First-principles data

tetragonal CaVO$_2$H (P4/mmm) was studied in DFT-HSE06, where its volume equals 10.6 Å³ per atom.
Within DFT-r2SCAN, orthorhombic Gd$_2$TiO$_5$ (Pnma) is found to have a field gradient Vzz (Ti) of 4.99 ×10²¹ V/m², a field gradient's asymmetry (Ti) of 0.27, a quadrupole coupling size (Ti) of 29.8 MHz and a highest NQR line (Ti) of 6.34 MHz.
WSi8 (I4/mmm) was studied in MACE-MPA-0 (machine-learned potential), where its formation energy equals 0.35 eV per atom.
Within r²SCAN+rVV10, orthorhombic ordered LaSb$_{0.75}$As$_{0.25}$ (Cmmm) is found to have a states at the Fermi level of 0.066 per eV per atom.
Experiment gives unstrained CaC4O4 (SrADC type, tetragonal, I41/amd) a = 6.878, c = 10.201 Å (300 K, X-ray diffraction). Within DFT-HSE06, tetragonal CaC$_4$O$_4$ (I4$_1$/amd) (-1.6% uniaxial strain along [100]) is found to have a lattice constant c of 10.28 Å, a density of 2.074 g/cm³, a mean distance to the nearest neighbour of 1.360 Å, a shortest distance from C to its first shell of neighbours of 1.203 Å, a longest distance from C to its first shell of neighbours of 1.254 Å and a mean transverse strain of 0.230 %.
monoclinic K$_2$TlRhCl$_8$ (P2/m) was studied in r²SCAN+rVV10, where its electron effective mass equals 2.50 electron masses.
P-type conduction in orthorhombic YAl$_2$N$_3$ (Cmc2$_1$) was studied in r²SCAN with spin–orbit coupling, where its highest power factor over relaxation time (300 K) equals 8.3 ×10¹⁰ W/(m K² s), its highest power factor over relaxation time (600 K) equals 22 ×10¹⁰ W/(m K² s) and its highest power factor over relaxation time (900 K) equals 34 ×10¹⁰ W/(m K² s).
tetragonal AgAlSiTe$_4$ (I-4) was studied in r²SCAN and r²SCAN+rVV10, where its largest Pockels coefficient equals 5.87 pm/V, its largest n3r equals 150 pm/V and its largest n3r over the permittivity along the field equals 14.5 pm/V.
szomolnokite (FeSO$_4$·H$_2$O) was studied in RPBE, where its isotropic shear modulus equals 20.9 GPa, its isotropic Young's modulus equals 52.9 GPa, its isotropic Poisson's ratio equals 0.265, its elastic constant C11 equals 79.9 GPa, its elastic constant C12 equals 43.0 GPa and its elastic constant C13 equals 18.2 GPa.
Within DFT-r2SCAN, thiospinel CuZr$_2$S$_4$ is found to have an elastic constant (C11) of 136 GPa, an elastic constant (C12) of 74.0 GPa and an elastic constant (C44) of 34.7 GPa.
Within DFT-r2SCAN, TiNiSi-type YbPdSn is found to have a reflectance (450 nm) of 47 %, a reflectance (550 nm) of 46 %, a reflectance (633 nm) of 53 % and a reflectance (650 nm) of 53 %.
The (1 -2 1) face of triclinic Cu$_4$NiSi$_2$S$_7$ (P1) (top layer 5 S (out of 7 S), then Cu$_4$NiSi$_2$ and, on the other side, top layer 2 S (out of 7 S), then Cu$_4$NiSi$_2$) was studied in DFT-r2SCAN, where its mean surface energy equals 0.69 J/m² and its mean tensile surface stress averaged over directions equals 0.0 N/m.
Within r²SCAN+rVV10, orthorhombic NH$_4$Sn(HPO$_4$)F (Pnma) is found to have a formation energy of -1.48 eV per atom.
Within DFT-r2SCAN, rhombohedral Sc$_3$MgNi$_4$ (R-3m) is found to have a bulk modulus of 111 GPa.
Within r²SCAN+rVV10, triclinic C$_{15}$H$_{12}$N$_2$OS (P-1) is found to have an electrons per atom (filled shells, N 2p) of 3.5, a band centre from the valence band top (filled shells, N 2p) of -4.29 eV, an electrons per atom (filled shells, S 3p) of 3.8 and a band centre from the valence band top (filled shells, S 3p) of -3.88 eV.
Within DFT-r2SCAN, hexagonal Hf$_2$S (P6$_3$/mmc) (-1.2% biaxial strain in the (10-10) plane) is found to have a lowest optical phonon at the zone centre (negative if imaginary) of 79.75 cm⁻¹.
Within DFT-r2SCAN, monoclinic Ca$_2$MnN$_3$ (C2/c) (at 300 K) is found to have a lattice thermal conductivity (a) of 2.1 W/(m K), a lattice thermal conductivity (b) of 2.4 W/(m K) and a lattice thermal conductivity (c) of 2.4 W/(m K).
Within r²SCAN+rVV10, orthorhombic ordered NiSeBr$_{0.5}$Cl$_{0.5}$ (Pmm2) is found to have a states at the Fermi level of 0.35 per eV per atom.
Within DFT-r2SCAN, tetragonal Sc$_2$Ni$_2$Bi (P4/mbm) is found to have a states at the Fermi level per eV per atom of its element (Sc 3d) of 0.73, a states at the Fermi level per eV per atom of its element (Ni 3d) of 0.39, a states at the Fermi level per eV per atom of its element (Bi 6s) of 0.041 and a states at the Fermi level per eV per atom of its element (Bi 6p) of 0.30.
monoclinic BaPtSn (C2/m) was studied in DFT-r2SCAN, where its absorption of a small sphere in water (400 to 700 nm) equals 24 μm²/μm³ and its absorption of a small sphere in water (700 to 1350 nm) equals 7.2 μm²/μm³.
tetragonal Zr$_3$Sc$_2$Zn (P4/mmm) was studied in DFT-HSE06, where its elastic constant C33 equals 106.5 GPa, its elastic constant C44 equals 51.82 GPa, its Poisson's ratio (Hill average) equals 0.303, its longitudinal speed of sound in a polycrystal equals 4.926 km/s, its transverse speed of sound in a polycrystal equals 2.616 km/s and its elastic Debye temperature equals 309.8 K.
monoclinic Ba$_2$AgAu (P2$_1$/m) was studied in DFT-r2SCAN, where its shear modulus equals 12.5 GPa, its Young's modulus equals 32.6 GPa, its Poisson ratio equals 0.31, its density equals 6.91 g/cm³, its hydrostatic bulk modulus equals 28.3 GPa and its universal anisotropy index equals 0.22.
Within DFT-r2SCAN, cubic Y$_4$Ru$_7$Ge$_6$ (Im-3m) is found to have an interband ε2 (0.5 eV) of 47, an interband ε2 (0.75 eV) of 38, an interband ε2 (1 eV) of 29, an interband ε2 (1.25 eV) of 30, an interband ε2 (1.5 eV) of 23 and an interband ε2 (2 eV) of 27.
orthorhombic Nb$_5$Au (Cmmm) was studied in DFT-r2SCAN, where its elastic constant (C11) equals 260 GPa, its elastic constant (C12) equals 132 GPa, its elastic constant (C13) equals 149 GPa, its elastic constant (C22) equals 289 GPa, its elastic constant (C23) equals 148 GPa and its elastic constant (C33) equals 263 GPa.
Within r²SCAN with spin–orbit coupling, trigonal ordered Mg$_{0.5}$Hg$_{0.5}$Te (P3m1) is found to have a valence split off energy of 0.72 eV, a valence spin splitting of 0.00 meV, a valence spin splitting coefficient α of 0.06 eV Å, a conduction spin splitting of 20 meV and a conduction spin splitting coefficient α of 1.2 eV Å.
trigonal CsTlTcCl$_6$ (P-31c) was studied in r²SCAN+rVV10, where its electron density of states mass equals 8.8 m_e, its effective density of conduction states at 300 K equals 6.5e+20 per cm³, its distance to the next conduction band of its spin equals 0.00 eV, its hole mass equals 13 m_e, its hole density of states mass equals 10 m_e and its effective density of valence states at 300 K equals 8.2e+20 per cm³.
Within r²SCAN with HSE06's shift, amorphous Mg50Al40Si10 oxide (remark: a learned potential made the glass) is found to have a computed Tauc gap of 5.01 eV and a refractive index at 633 nm of 1.655.
rhombohedral La$_3$ZrAl$_8$ (R3m) was studied in DFT-r2SCAN, where its states at the Fermi level equals 0.51 per eV per atom.
The N$_\text{O}$ defect in orthorhombic MgCoBO$_4$ (Pnma) (site 4c at 0.42 0.25 0.25) was studied in r²SCAN with HSE06 band edges, where its zero phonon line (hole capture at charge -1) equals 2.88 eV, its relaxation energy (hole capture at charge -1) equals 0.57 eV, its mean phonon energy (hole capture at charge -1) equals 88 meV, its lower bound on the Huang Rhys factor (hole capture at charge -1) equals 6.5, its classical barrier to nonradiative capture (hole capture at charge -1) equals 2.32 eV and its emission peak if radiative (hole capture at charge -1) equals 2.30 eV.
The Cu$_\text{Ti}$ defect in triclinic CuTiPSe$_5$ (P-1) (site 2i at 0.23 0.5 0.5) was studied in r²SCAN+rVV10 with HSE06 band edges (remark: further charges may be stable), where its unpaired electrons (charge -2) equals 1.
orthorhombic GaBr$_2$ (Pnna) was studied in r²SCAN+rVV10 and r²SCAN, where its electron Frohlich coupling equals 5.10, its electron polaron binding equals 73 meV, its electron polaron mass equals 2.7 m_e and its mean longitudinal polar phonon equals 13 meV.
Within HSE06 with spin–orbit coupling, monoclinic AgMnO$_4$ (P2$_1$/c) is found to have a undoped conductivity over relaxation time (900 K) of 0.0020 ×10¹⁸ per Ω m s.